Calculated properties

Cu3TaSe3Te (R3m) by AM05 → me* 1.04 m₀
(010) CsTlTeSe2 surface (C2/m), d_slab = 10.7 Å by PBEsol → specific surface energy 0.2 J/m2
InGaP2(001)–PtSn2 interface by r2SCAN with HSE06 band edges (remark: this method failed its lab check) → barrier height ΦBn 0.97 eV, barrier height ΦBp 0.76 eV
HfPtAu (P4/mmm) by r2SCAN → ωp 4.31 eV, root-mean-square Fermi velocity 6.13 ×10⁵ m/s, ρλ 16.7 ×10⁻¹⁶ Ω m², smallest principal plasma frequency 3.40 eV, maximum plasma energy ħω_p 4.70 eV, ρλ along the most favorable axis 14.1 ×10⁻¹⁶ Ω m²
C4H7O2N (P2_1) by r2SCAN+rVV10 → C46 -1.7 GPa
RbPa2Br8 (P-1) by r2SCAN+rVV10 → formation energy from the elements -1.7 eV atom⁻¹
Fm-3m Al(111) grown on Pnma CaTiO3(001), fit 4 by r2SCAN+rVV10 → minimum interfacial distance 1.80 Å, interfacial dipole 0.521 eV
tenorite (CuO) by SCAN → volume per atom 11 A^3/atom [experimental value: volume 10.13 Å³/atom (diffraction)]
R-3 SbI3(01-12) grown on F-43m InP(111)B by r2SCAN+rVV10 → interfacial work of separation 0.484 J/m2, minimum interfacial distance 2.46 Å, interfacial dipole 0.893 eV
Na5Ti2F13 (C2/m) by r2SCAN → mh* along b 5.1 m₀, m* of holes at 2° from the c-axis 8.5 m₀
Sr(OH)Cl·4H2O (P-1), free carriers (electrons) by r2SCAN+SOC → thermopower at 900 K for a doping level of 1e+18 cm⁻³ -552 uV/K, thermopower at 900 K for a doping level of 1e+19 cm⁻³ -355 uV/K, thermopower at 900 K for a doping level of 1e+20 cm⁻³ -170 uV/K
ThO (Fm-3m) by r2SCAN+rVV10 → ρ 12.67 g/cm3, energy above the convex hull of competing phases 301 meV atom⁻¹, atomisation energy per atom 7.49 eV atom⁻¹, density of states at the Fermi level 0.38 per eV per atom
Ti3CTe (Cmcm) by r2SCAN → volume per atom 15 A^3/atom
tetragonal LiErO2, free carriers (electrons) by r2SCAN+SOC → peak τ-scaled power factor σS²/τ at 600 K under the constraint abs(S) ≥ 100 μV K⁻¹ 8.0 ×10¹⁰ W/(m K² s), peak τ-scaled power factor σS²/τ at 900 K under the constraint abs(S) ≥ 100 μV K⁻¹ 17 ×10¹⁰ W/(m K² s)
(HfO2)0.667(Ta2O5)0.17(ZrO2)0.164 glass by r2SCAN+rVV10 (remark: a learned potential made the glass) → harmonic lattice specific heat CV at 500 K 0.346 kJ/(kg K), harmonic lattice specific heat CV at 600 K 0.358 kJ/(kg K)
cubic Laves phase GdPt2 by PBE+D3 → formation energy from the elements -1.1 eV atom⁻¹ [experimental value: formation enthalpy -299.9 kJ/mol (powder, direct synthesis calorimetry)]
VN (R-3m) by PBEsol → G 263 GPa, Young's modulus E 635 GPa [experimental value: VN (NaCl type, Fm-3m): shear modulus 142 GPa, Young's modulus 357 GPa]
CsB3H8 (Cmcm) by r2SCAN → band-gap shift per unit pressure -37.8 meV/GPa, calculated ∂Eg/∂(ln V) 0.41 eV, calculated hydrostatic deformation potential of the lowest direct gap (dE/d ln V) 0.69 eV, incompressibility K 11.0 GPa
(010) Ra2Nb2O7 surface (Cmc2_1) by r2SCAN+rVV10 → surface IP 6.7 eV
As2OS2 (P4/nmm) by r2SCAN+rVV10 → volume per atom 17 A^3/atom
Fe6PtInN (I-4m2) by r2SCAN (remark: the magnetic order is undecided) → total magnetic moment per atom 0.0 Bohr magnetons per atom
C2/m Ni3Sn4(100) grown on I4_1/amd HfSiO4(101), fit 2 by r2SCAN+rVV10 → minimum interfacial distance 1.90 Å, interfacial dipole 0.562 eV
CaY5 (Cm) by r2SCAN → incompressibility 36 GPa
PbZrxTi1−xO3 (x = 0.25)/KxAg1−xNbO3 (x = 0.5) interface, strained to SrTiO3 (001) by a dielectric-dependent hybrid+SOC (remark: this method failed a lab check: barrier for electrons) → ΔEc (K0.5Ag0.5NbO3 relative to PbZr0.25Ti0.75O3) -0.462 eV